{"compound": "V3As2O9", "space_group": "P4bm", "method": "r2SCAN+U+rVV10", "largest magnetic moment from the spin density integrated over an atomic sphere [μB]": 0.72, "relative energy of the lowest-lying non-altermagnetic spin structure (lowest altermagnet taken as zero) [meV per magnetic atom]": -1.5}
{"compound": "rock-salt TaC", "space_group": "Fm-3m", "method": "r2SCAN", "ħΩ_p [eV]": 8.4, "⟨v_F²⟩^(1/2) [×10⁶ m/s]": 1.01, "spin-summed Fermi-level DOS [per eV per atom]": 0.30, "electron-phonon coupling strength": 0.96, "electron–phonon transport coupling constant λ_tr": 1.31, "phonon energy at 50% of the integrated transport EPC strength λ_tr [meV]": 14, "observed": "plasma energy 7.9 eV (fit to optical phase data), electron–phonon coupling constant 0.62"}
{"compound": "LaFeGa6", "space_group": "P4/mmm", "method": "r2SCAN", "La 5d contribution to N(E_F) in states per eV per La atom": 0.34, "La 4f contribution to N(E_F) in states per eV per La atom": 0.17, "Fe 3d contribution to N(E_F) in states per eV per Fe atom": 0.48, "Ga 4s contribution to N(E_F) in states per eV per Ga atom": 0.053, "Ga 4p contribution to N(E_F) in states per eV per Ga atom": 0.22}
{"compound": "Zn4Si2O7(OH)2·H2O", "space_group": "Imm2", "method": "r2SCAN", "m_h* (∥ c) [m₀]": 4.4, "m_h* along a [m₀]": 4.5, "hole effective mass along b [m₀]": 6.2}
{"compound": "LiAgAl2TeSe3", "space_group": "Cm", "method": "PET-OMat-S (machine-learned potential)", "mean atomic volume [Å³ per atom]": 25.8}
{"compound": "Na2MgB4N4H20", "space_group": "I41/a", "method": "r2SCAN", "nearest-neighbour bond length d(N–H) [Å]": 1.02, "nearest-neighbour bond length d(B–H) [Å]": 1.23, "nearest-neighbour bond length d(Mg–N) [Å]": 2.08, "nearest-neighbour bond length d(Na–H) [Å]": 2.30}
{"compound": "Sc3AlO6(10-11)", "space_group": "R-3", "system": "top layer half a layer of Sc, then O and O, from the bulk band edges", "method": "HSE06", "conduction band minimum below the vacuum level [eV]": 0.42}
{"compound": "Zn2Sn2AsP3", "space_group": "C2", "system": "temperature: 300, mass of: Zn, mass: 215.5", "method": "Boltzmann equation in r2SCAN, with Zn's mass set to 215.5", "share of κ_lat due to interband phonon tunnelling at 300 K (r2SCAN, Boltzmann equation, mass substitution on one element) [%]": 0.31, "4-phonon to total scattering rate ratio τ_4ph⁻¹/τ_tot⁻¹ for heat-carrying modes with one element's mass rescaled (phonon BTE, r2SCAN, 300 K) [%]": 8.2, "mean free path above which phonons carry half of the heat at 300 K (Boltzmann transport equation, r²SCAN, altered mass for one element) [nm]": 424.2, "κ_L along a at 300 K (BTE, r2SCAN, one element's mass modified) [W/m·K]": 13.63, "b-axis lattice thermal conductivity at 300 K (BTE, r2SCAN) with the atomic mass of one element changed [W/m·K]": 12.62, "κ_ph ∥ c (300 K, phonon BTE, DFT-r2SCAN, modified mass for one element) [W/m·K]": 13.56}
{"compound": "M-NdNbO4", "system": "negative charge carriers (e⁻)", "method": "r2SCAN + SOC", "highest power factor normalised by the relaxation time at 300 K [×10¹⁰ W/(m K² s)]": 16, "highest power factor normalised by the relaxation time at 600 K [×10¹⁰ W/(m K² s)]": 36, "highest power factor normalised by the relaxation time at 900 K [×10¹⁰ W/(m K² s)]": 45}
{"compound": "Bi3O2F5", "space_group": "Pnma", "method": "r2SCAN", "m_h* (∥ c) [m₀]": 8.0, "m_h* along a [m₀]": 8.6, "hole effective mass along b [m₀]": 28}
{"compound": "Pr2SiO4(CN2)", "space_group": "P-1", "method": "r2SCANh", "mean atomic volume [Å³ per atom]": 13.6}
{"compound": "BiZnInS4", "space_group": "Imma", "method": "r2SCAN", "In rms displacement from equilibrium along a, ⟨u_a²⟩^(1/2), at 298 K [Å]": 0.126, "rms vibrational amplitude of In in the b direction at 298 K [Å]": 0.101, "rms thermal displacement of In atoms parallel to c at 298 K [Å]": 0.111, "S rms displacement from equilibrium along a, ⟨u_a²⟩^(1/2), at 298 K [Å]": 0.104, "rms vibrational amplitude of S in the b direction at 298 K [Å]": 0.098, "rms thermal displacement of S atoms parallel to c at 298 K [Å]": 0.100}
{"compound": "Mn2HfWO8", "space_group": "Cmmm", "system": "S(O) (next to 2 Mn and 1 W), 1 in 16", "method": "HSE06", "remark": "not the ground state", "calculated largest energy gap near the Fermi level [eV]": 2.022, "calculated occupied-unoccupied gap [eV]": 2.022, "net spin magnetisation per cell [μB]": 16, "largest local magnetic moment (spin contribution) [μB]": 3.507}
{"compound": "AgHg2AlS4", "space_group": "I-42m", "system": "Vac(S)", "method": "DD-RSH-CAM", "remark": "further charges may be stable", "(2+/0) defect level above the top of the valence band [eV]": 1.33, "(2+/0) defect level below the bottom of the conduction band [eV]": 0.66}
{"compound": "TaNbMn2", "space_group": "Fm-3m", "method": "r2SCAN", "density of states at the Fermi level with spin-orbit coupling [per eV per atom]": 0.28, "atomisation energy per atom including spin-orbit effects [eV per atom]": 5.14}
{"compound": "BaSr4Ca4", "space_group": "I4/mmm", "method": "r2SCAN", "mean density of states in a window of roughly ±0.2 eV centred on E_F [states/eV per atom]": 1.157}
{"compound": "Bi3InO6", "space_group": "R-3", "system": "interstitial In", "method": "r2SCAN with HSE06 band edges", "remark": "further charges may be stable", "(3+/+) defect level above the top of the valence band [eV]": 1.98, "(3+/+) defect level below the bottom of the conduction band [eV]": 1.41}
{"compound": "LaSb3", "space_group": "Pm-3m", "method": "r2SCAN+rVV10", "calculated band-gap energy (incl. SOC) [eV]": 0.00}
{"compound": "B11 TiAg(001)", "method": "r2SCAN", "surface energy per unit area [J/m²]": 1.25}
{"compound": "BaPdInSi2", "space_group": "I4mm", "method": "r2SCAN", "Drude plasma energy ħΩ_p [eV]": 4.23, "√⟨v_F²⟩ [×10⁵ m/s]": 7.42, "ρ_0λ product [×10⁻¹⁶ Ω m²]": 20.9, "smallest intraband plasma frequency [eV]": 4.15, "maximum Drude plasma frequency [eV]": 4.38, "ρ × λ (best axis) [×10⁻¹⁶ Ω m²]": 19.6}
{"compound": "Ca5ZnGa4", "space_group": "P4/mmm", "method": "r2SCAN", "CIELAB lightness L*": 82, "CIELAB a*": 5, "color parameter b*": 5, "chroma C*": 8}
{"compound": "CuBe4O5", "space_group": "P42/mmc", "method": "r2SCAN+U", "maximum local magnetic moment [μB]": 0.66, "magnetic polarization J [T]": 0.00, "FM stabilisation energy against the most favourable competing order [meV per magnetic atom]": -3}
{"compound": "SnGeSe2", "space_group": "Pmn21", "system": "at 300 K", "method": "r2SCAN+rVV10", "median group velocity of heat-carrying phonons along the direction of lowest thermal conductivity [km s⁻¹]": 1.3, "median lifetime of the phonons responsible for heat conduction along the hardest heat-flow direction [ps]": 28}
{"compound": "BiTiTaO6", "space_group": "P-31c", "method": "r2SCAN", "elastic stiffness constant C11 [GPa]": 305, "elastic stiffness constant C12 [GPa]": 138, "elastic stiffness constant C13 [GPa]": 101, "elastic stiffness constant C33 [GPa]": 175, "elastic stiffness constant C44 [GPa]": 74.5, "elastic stiffness constant C15 [GPa]": 24.5}